Calculated properties

1. orthorhombic NbSrH5 in #58: DFT (r2SCAN) energy above hull (E_hull) 0.0 meV per atom, E_coh 3.28 eV per atom, density 3.96 g/cm3
2. Sc3TiO6 in P-1: r²SCAN+U shifted to the HSE06 gap n∞ 2.06, clamped-ion dielectric permittivity ε(∞) 4.23, optical constant n at 589 nm 2.13, birefringence in the long-wavelength limit 0.021, refractive-index anisotropy at 589 nm 0.046, lowest photon energy with direct absorption coefficient α_dir ≥ 1 μm⁻¹ 2.46 eV
3. trigonal FrCeS2O8 in #147: r²SCAN+U calculated smallest direct gap 2.21 eV, calculated band gap including spin-orbit coupling 2.15 eV
4. alpha-quartz SiO2 in P3221, Hf on Si's site next to N on O's site: hybrid DFT (HSE06) (remark: the host may rearrange around Hf_Si–N_O(+4); Hf_Si–N_O(+4) may not be converged) μ_spin(q = +4) 1 Bohr magnetons
5. monoclinic Ge2SnTe4 in #12: hybrid DFT (HSE06) calculated band gap 0.00 eV
6. Bi2SeS2 in Immm, holes: HSE06 + SOC Seebeck coefficient α for a doping density of 1e+18/cm³ at room temperature 385 μV/K, Seebeck coefficient α for a doping density of 1e+19/cm³ at room temperature 204 μV/K, Seebeck coefficient α for a doping density of 1e+20/cm³ at room temperature 100 μV/K, Seebeck coefficient α for a doping density of 1e+21/cm³ at room temperature 40 μV/K
7. SrNiSb in P63/mmc: r²SCAN+rVV10 site-projected magnetic moment of Ni 0.23 Bohr magnetons
8. monoclinic CaBaBr4 in #13: r²SCAN+rVV10 shortest Ca–Br bond length 2.82 Å, shortest Ba–Br bond length 3.21 Å
9. tetragonal AlHg2CuSe4 in #82, La_Hg center, crystallographic site 2c, frac. coords. [0, 0.5, 0.25]: DD-RSH-CAM ε(+1/0) − Ev 1.22 eV, Ec − ε(+1/0) 0.00 eV
10. triclinic VO2 in #2: r²SCAN+U me* at 24° from a 2.1 mₑ, electron m* at 17° relative to [011] 2.3 mₑ, electron m* at 22° relative to [1−10] 7.1 mₑ
11. alpha-NaFeO2-type HfSrN2, Hf_Sr center, in the growth regime where the defect forms most readily: r²SCAN with HSE06 band edges (remark: further charges may be stable) defect formation energy ΔHD,q (q = +2, EF = EV) -2.40 eV
12. PbY2Br2 in R-3m: r²SCAN+rVV10 splitting of the top two valence bands 0.00 eV
13. orthorhombic PdSc2Si3 in #69: DFT (r2SCAN) average net Bader charge per Sc atom 1.60 e, average net Bader charge per Pd atom -1.56 e, average net Bader charge per Si atom -0.55 e
14. monoclinic Tc2Ce2Ge2C in #12: DFT (r2SCAN) DOS at the Fermi level 0.75 per eV per atom
15. tetragonal Ga7AuBa2 in #115: DFT (r2SCAN) second-order elastic constant C11 85.7 GPa, second-order elastic constant C12 37.1 GPa, second-order elastic constant C13 43.4 GPa, second-order elastic constant C33 87.0 GPa, second-order elastic constant C44 29.9 GPa, second-order elastic constant C66 31.2 GPa
16. trigonal Zn2Pt2LaBa in #164: DFT (r2SCAN) formation enthalpy -0.85 eV per atom
17. monoclinic Cu3In2P4O16 in #14: r²SCAN+U formation enthalpy -2.05 eV per atom
18. C8H12Br2Se in C2/c: r²SCAN+rVV10 calculated band gap 2.72 eV
19. tetragonal PbSn8Si in #82: GFN1-xTB (tight binding) softest optical mode frequency at q = 0 (negative if unstable) 31.34 cm-1
20. rhombohedral Al6Ga12V in #148: DFT (r2SCAN) formation enthalpy 0.00 eV per atom
21. orthorhombic C16H14O6 in #32: hybrid DFT (HSE06) calculated band gap 3.43 eV
22. rhombohedral OsCsF6 in #166: DFT-LDA maximum site-projected spin moment 2.018 Bohr magnetons
23. cubic CoCaGe3 in #223: DFT (r2SCAN) cell volume per atom 17.0 Å3/atom
24. LaMg4Cu in P-62m: DFT (r2SCAN) plasma energy 3.17 eV, RMS Fermi velocity 3.78 ×10⁵ m/s, resistivity–mean free path product (ρλ) 19.8 ×10⁻¹⁶ Ω m², minimum plasma energy ħω_p 2.21 eV, ωp,max 4.52 eV, electrical resistivity times electron mean free path (ρ·λ) for transport along the best axis 9.95 ×10⁻¹⁶ Ω m²
25. monoclinic Y6Sb5S in #12: r²SCAN+rVV10 plasma energy 3.01 eV, RMS Fermi velocity 7.20 ×10⁵ m/s, resistivity–mean free path product (ρλ) 39.5 ×10⁻¹⁶ Ω m², minimum plasma energy ħω_p 2.91 eV, ωp,max 3.14 eV, electrical resistivity times electron mean free path (ρ·λ) for transport along the best axis 36.3 ×10⁻¹⁶ Ω m²
26. orthorhombic Al4Y in #74: DFT (r2SCAN) orbital-resolved DOS at EF for Y 4d (eV⁻¹ per Y atom) 0.35, orbital-resolved DOS at EF for Al 3p (eV⁻¹ per Al atom) 0.18
27. tetragonal In2AgY3 in #123: DFT (r2SCAN) mean atoms-in-molecules (AIM) basin volume for Y 18.0 Å3, mean atoms-in-molecules (AIM) basin volume for Ag 30.1 Å3, mean atoms-in-molecules (AIM) basin volume for In 35.0 Å3
28. Re6Se7I4 in R3c, I vacancy, site 6a at 0 0 0.14: r²SCAN+rVV10 with HSE06 band edges (remark: further charges may be stable) ZPL position for electron capture by a center of charge 0 1.42 eV, relaxation energy E_rel (electron capture, initial charge 0) 0.08 eV, mean phonon energy ħω for electron capture at q = 0 27 meV, lower bound on the electron–phonon coupling strength (Huang–Rhys S) for electron capture at defect charge 0 2.9, classical CC-diagram barrier to nonradiative electron trapping by a defect of charge 0 5.65 eV, emission maximum assuming radiative electron capture by a center of charge 0 1.34 eV
29. D022 Ni3Ta: DFT (r2SCAN) cell volume per atom 12.0 Å3/atom; vs expt.: volume 12.26 Å³/atom (diffraction)
30. tetragonal HgMgSi2Sb4 in #82: DFT (r2SCAN) reciprocal of the direction-averaged inverse hole effective mass 0.125 mₑ
31. monoclinic K2ScCO7P in #11: DFT (r2SCAN) Sc NQCC (absolute value) 8.67 MHz, highest Sc NQR frequency 1.83 MHz, principal component of the electric field gradient at the carbon site 2.91 ×10²¹ V/m², (Vxx − Vyy)/Vzz at the C site 0.41, principal component of the electric field gradient at the phosphorus site -1.49 ×10²¹ V/m², (Vxx − Vyy)/Vzz at the P site 0.13
32. monoclinic W2V3 in #12: DFT (r2SCAN) mean atoms-in-molecules (AIM) basin volume for V 11.1 Å3, mean atoms-in-molecules (AIM) basin volume for W 19.1 Å3